Computed values

crystal	space group	system	method	remark	result	expt.
C18H20Br2N4O6	P-1	-	HSE06	-	calculated Eg (direct) 4.21 eV; calculated band gap in the presence of spin-orbit coupling 4.18 eV	-
sodium thallium vanadium fluoride (NaTl2V3F12)	No. 166	-	HSE06	-	magnitude of the largest V magnetic moment within atomic spheres 1.52 μ_B	-
Cs2Ni3S4	Fmmm	neutral S interstitial, 36-atom cell, from the pure elements	r²SCAN+rVV10	-	formation energy 0.56 eV	-
Sr3TeO6	No. 2	-	HSE06	-	V/N 14.4 Å³/atom	volume = 14.36 Å³/atom (296 K, diffraction)
Fm-3m ZrO2(110) on Ia-3 Mg3P2(110)	-	-	r²SCAN+rVV10	-	work per unit area to separate the interface into two free surfaces 1.52 J m-2; minimum distance across the interface d_min 1.91 angstrom; interfacial dipole shift -1.95 eV	-
Rb8I4Br3Cl	R-3m	-	r²SCAN+rVV10	-	formation energy per atom -1.88 eV/atom	-
Al2SiO5 glass	-	In_{Al} center, mean over sites	HSE06	this method failed its lab check; a learned potential made the glass; HSE06 spreads holes too much in silica; the carrier often lies away from the defect	charge-state transition level (0/1+) referenced to the VBM 0.64 eV; charge-state transition level (0/1+) under the CBM 5.10 eV	-
interface between Li and diamond(111)	-	-	r²SCAN with HSE06 band edges	this method failed its lab check	Schottky barrier height for electrons 4.00 eV; Schottky barrier height for holes 1.30 eV	-
yttrium cobalt oxide (Y3CoO6)	No. 36	-	r²SCAN+U	-	volumetric mass density 5.28 g/cm³; E_hull (compound itself excluded from the hull) 28 meV per atom	-
ordered ZnSnAs0.5P1.5	No. 5	-	r²SCAN shifted to the HSE06 gap	-	calculated energy difference ΔE (absorption onset minus band gap) 0.07 eV; direct absorption onset at α = 10 μm⁻¹ 2.40 eV; direct optical absorption coefficient α at λ = 589 nm 5.5 per μm; ideal solar cell efficiency for a 0.5 μm thick absorber with direct absorption only 30.0 %	-
Ti3Nb2Ge3	P63/mcm	-	r2SCAN	-	ħω_p 2.64 eV; root-mean-square Fermi velocity 2.62 ×10⁵ m/s; resistivity–mean free path product (ρλ) 21.1 ×10⁻¹⁶ Ω m²; minimum plasma frequency 1.90 eV; ωp,max 3.71 eV; product of resistivity and electron mean free path along the most favourable axis 13.9 ×10⁻¹⁶ Ω m²	-
rhodium gallium sulfide (Rh5GaS8)	No. 22	H_{i}× center, 28-atom cell	HSE06	-	mean density of states in a window of roughly ±0.4 eV centred on EF 0.247 states/eV per atom	-
tantalum nitride (Ta3N)	No. 139	-	r2SCAN	-	formation energy per atom -0.64 eV/atom	-
Y3Mg3Pd2Cu	P-62m	-	r2SCAN	-	average Y Bader charge 1.55 e; average Mg Bader charge 1.27 e; average Pd Bader charge -2.72 e; average Cu Bader charge -3.03 e	-
sodium neodymium tungsten oxide (Na5NdW4O16)	No. 88	-	r2SCAN	-	W-site Vzz -14.9 ×10²¹ V/m²; W-site field-gradient asymmetry parameter 0.26	-
AlB2-type ZrB2	P6/mmm	(10-11) surface	r2SCAN	-	WF 4.09 eV	ZrB2 (P6/mmm): work function = 3.67 eV (extrapolated to 0 K; increases linearly with temperature, thermionic emission)